Simulation summary

rhombohedral CuIrS2 (R-3m) was studied in r²SCAN (remark: has imaginary modes), where its most imaginary phonon frequency equals -17 cm-1 and its highest phonon frequency equals 469 cm-1. Within r²SCAN, tetragonal ordered ZnTe0.25Se0.5S0.25 (I-42m) (at 600 K) is found to have a frequency below which heat is carried in 100 nm grains (50%) of 50 cm-1 and a frequency below which heat is carried in 100 nm grains (90%) of 113 cm-1. Within r²SCAN+U, tetragonal Ce2PuO4Te (P4/mmm) is found to have a mean Bader basin volume (Ce) of 18.9 Å³, a mean Bader basin volume (Pu) of 16.1 Å³, a mean Bader basin volume (O) of 12.9 Å³ and a mean Bader basin volume (Te) of 40.5 Å³. An As–As defect pair (As_Si–As_Si) in 4H-silicon carbide was studied in HSE, where its binding energy (positive if they attract) (As_Si(+1) + As_Si(+1) → As_Si–As_Si(+2)) equals -0.48 eV. VRuRh (P3m1) was studied in r²SCAN, where its mean interband ε2 from 800 to 2500 nm equals 61. Within r²SCAN, Mg3Zn5CdSe9 (P31m) is found to have a hole mass (harmonic mean over directions) of 0.356 m_e and an energy of mixing from MgCd2Se3 and MgZn2Se3 in the P3m1 structure of 1.695 meV/atom. Within r²SCAN, tetragonal LaYAu4 (P4/mmm) is found to have a resistivity times mean free path along worst axis of 16.0 ×10⁻¹⁶ Ω m². N-type conduction in monoclinic Ag2CdSiTe3S (Cm) was studied in HSE06 + spin-orbit coupling, where its Seebeck coefficient at 600 K (doping 1e+18 per cm³) equals -356 μV/K, its Seebeck coefficient at 600 K (doping 1e+19 per cm³) equals -180 μV/K and its Seebeck coefficient at 600 K (doping 1e+20 per cm³) equals -91 μV/K. Within r²SCAN, monoclinic Rb6Te2O9 (C2/c) is found to have a static permittivity of 8. CsCo(SeO4)2 (P-1) was studied in r²SCAN+U, where its energy above hull equals 9 meV/atom and its density equals 4.03 g/cm³. cubic Y2CuIn (Fm-3m) was studied in r²SCAN (remark: doubtful: two programs disagree under PBEsol), where its mean Grüneisen parameter at 300 K equals 1.913. Ag3RhF6 (P21/c) was studied in r²SCAN, where its electron density of states mass equals 0.52 m_e, its effective density of conduction states at 300 K equals 9.5e+18 per cm³, its distance to the next conduction band equals 0.64 eV, its hole mass equals 6.6 m_e, its hole density of states mass equals 5.8 m_e and its effective density of valence states at 300 K equals 3.5e+20 per cm³. cubic Sr2Mg6RhIr (Fm-3m) was studied in r²SCAN, where its nearest neighbours (Mg–Rh) equals 2.52 Å, its nearest neighbours (Mg–Ir) equals 2.53 Å and its nearest neighbours (Sr–Mg) equals 3.57 Å. monoclinic iron germanide was studied in r²SCAN, where its log moment slope with log volume equals 1.02 and its hydrostatic bulk modulus equals 111 GPa. In experiments on FeGe (cubic B20, P213), the bulk modulus is 147 GPa (82 K, high-pressure synchrotron powder diffraction). Within r²SCAN, tetragonal La2Cu4ZnGe3 (P-4m2) is found to have a calculated band gap of 0.0 eV. Within HSE, monoclinic LiLu2NbO6 (P21/c) is found to have a calculated band gap of 5.2 eV. Within r²SCAN+rVV10, W3MoTe8 (P-6m2) is found to have an energy above hull of 23 meV/atom, a cohesive energy of 4.41 eV/atom, a density of 8.99 g/cm³ and a formation energy with spin-orbit coupling of -0.115 eV/atom. Mg3Ag5In (P63/mcm) was studied in r²SCAN, where its resistivity times mean free path along worst axis equals 17.2 ×10⁻¹⁶ Ω m². Within r²SCAN+rVV10, Co on the Au site in A15 Ta3Au (1 in 8) (remark: doubtful: it includes the strain energy of another functional's geometry) is found to have a substitution energy of 0.1 eV. Sr3RhAmO6 (R-3c) was studied in r²SCAN, where its mean Bader charge (Sr) equals 1.58 e, its mean Bader charge (Rh) equals 1.19 e, its mean Bader charge (Am) equals 1.85 e and its mean Bader charge (O) equals -1.30 e. Within r²SCAN, triclinic WMo2 (P-1) (remark: metallic, and in good metals electrons carry most of the heat) is found to have a bulk over shear modulus of 2.09, a longitudinal sound speed of 5.98 km/s, a transverse sound speed of 3.23 km/s, a mean sound speed of 3.61 km/s, a Debye temperature of 428 K and a minimum lattice thermal conductivity of 1.1 W/(m K). KVO2(SeO4)·H2O (P21/c) was studied in r²SCAN + spin-orbit coupling, where its valence spin splitting equals 0.00 meV, its valence spin splitting coefficient α equals 0.00 eV Å, its conduction spin splitting equals 0.00 meV and its conduction spin splitting coefficient α equals 0.00 eV Å. tetragonal La2FePtN (P4/mmm) was studied in r²SCAN, where its permittivity at 633 nm (ε1) equals 2.5 and its permittivity at 633 nm (ε2) equals 14. AgSn2Te3 (Immm) was studied in GGA-PBEsol (remark: without LO-TO splitting), where its top optical phonon equals 122 cm-1. monoclinic Sn3V4O16 (C2/m) was studied in r²SCAN, where its volume equals 14 Å³/atom. BaAgP(10-10) on top of InGaAs2(100) [zincblende (110)] was studied in r²SCAN+rVV10, where its work of separation equals 0.74 J/m², its shortest distance across equals 2.36 Å and its interface dipole equals -0.82 eV. Within r²SCAN, LiVO2(IO3)2 (P21/c) is found to have an energy above hull of 0.0 meV/atom, a cohesive energy of 3.84 eV/atom, a density of 4.67 g/cm³ and a formation energy with spin-orbit coupling of -1.205 eV/atom. Within HSE06 + spin-orbit coupling, n-type conduction in tetragonal Ba2Bi2O5 (P4/mmm) is found to have a Seebeck coefficient at 300 K (doping 1e+18 per cm³) of -24 μV/K, a Seebeck coefficient at 300 K (doping 1e+19 per cm³) of -27 μV/K, a Seebeck coefficient at 300 K (doping 1e+20 per cm³) of -44 μV/K and a Seebeck coefficient at 300 K (doping 1e+21 per cm³) of -20 μV/K. Within r²SCAN, monoclinic Ca2Cu2In (C2/c) is found to have a mean Bader charge (Ca) of 1.33 e, a mean Bader charge (Cu) of -0.87 e and a mean Bader charge (In) of -0.93 e. Within PBEsol+DMFT, tetragonal Tl2MnCl5Br (I4mm) is found to have a largest lasting moment of a d shell in the paramagnet of 3.239 μB and a largest instantaneous moment of a d shell of 3.450 μB. dittmarite-type KH2MnPO5 (100) (11.3 Å film) was studied in PBEsol+U (remark: not the ground state), where its net moment equals 0.5 μB/atom. MgAgAs-type ErPtSb (at 300 K) was studied in r²SCAN, where its cubic forces at classical thermal displacements percent of harmonic equals 16, its four phonon percent of heat carrying phonons scattering equals 8 and its tunnelling percent of conductivity equals 1.